First-principles data

| formula | space group | case | functional | remark | result | measured |
|---|---|---|---|---|---|---|
| WNbKO6 | Cc | - | r²SCAN | - | formation enthalpy -2.60 eV atom⁻¹ | - |
| α-germanium telluride | - | -1.6% biaxial strain in the (0001) plane | GGA-PBE | - | calculated VBM–CBM gap 0.39 eV | unstrained GeTe (distorted rock salt, R3m): band gap 0.6 eV |
| Ti2PbF10 | P-1 | - | r²SCAN | - | density ρ 4.63 g/cc; E_compound − E_competing phases -4 meV per atom; cohesive energy per atom 5.03 eV atom⁻¹ | - |
| Li2MgGe | Fm-3m | - | r²SCAN | - | formation enthalpy -0.30 eV atom⁻¹ | - |
| PbHg4Mg3 | Im-3m | - | r²SCAN | - | density ρ 9.84 g/cc; cohesive energy per atom 1.30 eV atom⁻¹; N(EF) 0.451 per eV per atom | - |
| BiSbTe3 | P2/m | freestanding sheet, 1 layer | DFT-LDA | doubtful: it includes the strain energy of another functional's geometry | energy of cleavage 0.39 J/m² | - |
| B2 AlIr | Pm-3m | -1.5% biaxial strain in the (001) plane, other dimensions held | r²SCAN | - | resistivity ρ at 300 K 3.2 μΩ-cm | - |
| RhPdLiF6 | P-31c | - | GGA-PBE | - | calculated smallest valence-to-conduction band separation at the same k-point 0.81 eV | - |
| Hg2GeSe4 | I-4 | - | r²SCAN | - | density ρ 6.89 g/cc; E_compound − E_competing phases -9 meV per atom; cohesive energy per atom 2.43 eV atom⁻¹ | density 7.09 g/cm³ (tetragonal, low-temperature modification, direct experimental density, not X-ray) |
| zinc silicon nitride (ZnSiN2) | R-3m | +1.6% biaxial strain in the (0001) plane, other dimensions held | DFT-LDA | - | average electron effective mass 0.43 m_e | - |
| HfSiS | P4/nmm | +2% biaxial strain in the (001) plane | GGA-PBE | without LO-TO splitting | highest Γ-point phonon frequency 332 cm^-1 | - |
| AlCo7 | P-6m2 | - | r²SCAN | - | largest local moment 1.95 μ_B; μ_0M_s 1.54 T; magnitude of the spin polarisation P at the Fermi energy 66 %; E(lowest non-FM order) − E(FM) 124 meV per magnetic atom | - |
| Fe5K2O10 | R3 | - | r²SCAN+U | - | density ρ 4.39 g/cc; E_compound − E_competing phases 161 meV per atom; N(EF) 0.14 per eV per atom | - |
| 4H-Al3InN4 drift region 20 µm thick with a doping level of 4 × 10¹⁵ cm⁻³ | - | - | GGA-PBEsol | - | energy of formation from the binary constituents 97.3 meV per atom | - |
| antiperovskite Ca3NBi | Pm-3m | - | GGA-PBEsol | - | lattice constant a 4.849 Å; density ρ 4.998 g/cc; average nearest-neighbor distance 2.625 Å | a = 4.888 Å (powder X-ray diffraction) |
| stannite copper manganese tin sulfide | - | - | r²SCAN+rVV10 | - | largest local moment 4.13 μ_B; μ_0M_s 0.00 T; E(lowest non-FM order) − E(FM) -12 meV per magnetic atom | ordered moment 4.28 μB (single crystal, for Mn, 2 K, single-crystal neutron diffraction), saturation moment per atom 0.5875 μB (in a saturating field, 1.4 K, vibrating-sample magnetometry) |
| PdCsSe2 | C2/m | temperature: 300 | Boltzmann equation in r²SCAN+rVV10 | - | isotropic average of the lattice thermal conductivity tensor at 300 K (Boltzmann transport, r2SCAN meta-GGA) 0.60 W/(m·K); minimum principal component of κph(300 K) from the BTE at the r²SCAN level 0.34 W/(m·K); anisotropy factor κ_lat(max)/κ_lat(min) at T = 300 K from the BTE with the r2SCAN meta-GGA 2.44; r2SCAN+vdW average phonon linewidth-to-frequency ratio at 300 K 3.1 %; coherence fraction κC/(κP + κC) at 300 K in vdW-corrected r2SCAN 17 % | - |
| NbTi3N4 | Pm-3m | - | PET-OMat-S (machine-learned potential) | - | lowest zone-center optical phonon frequency (negative if imaginary) 149.7 cm^-1 | - |
| Li2PdF4 | I4/mmm | - | r²SCAN | - | net magnetization 0.00 μ_B/atom | - |
| TmTlTe2 | R-3m | - | GGA-PBE | - | density ρ 7.56 g/cc; E_compound − E_competing phases -53 meV per atom | density 7.58 g/cm³ (α-NaFeO2 type, X-ray density) |
| Mn2ZnAs2 | P42/nmc | - | r²SCAN | - | formation enthalpy -0.35 eV atom⁻¹ | - |
| TiMg4Si3O12 | P1 | - | HSE | - | calculated smallest valence-to-conduction band separation at the same k-point 6.32 eV; density ρ 3.21 g/cc | - |
| C15 YIr2 | Fd-3m | - | PBEsol with the coupling to phonons | - | γ 4.79 mJ/(mol K²) | - |
| U3B16 | Amm2 | - | GGA-PBE | - | net magnetization 0.22 μ_B/atom | - |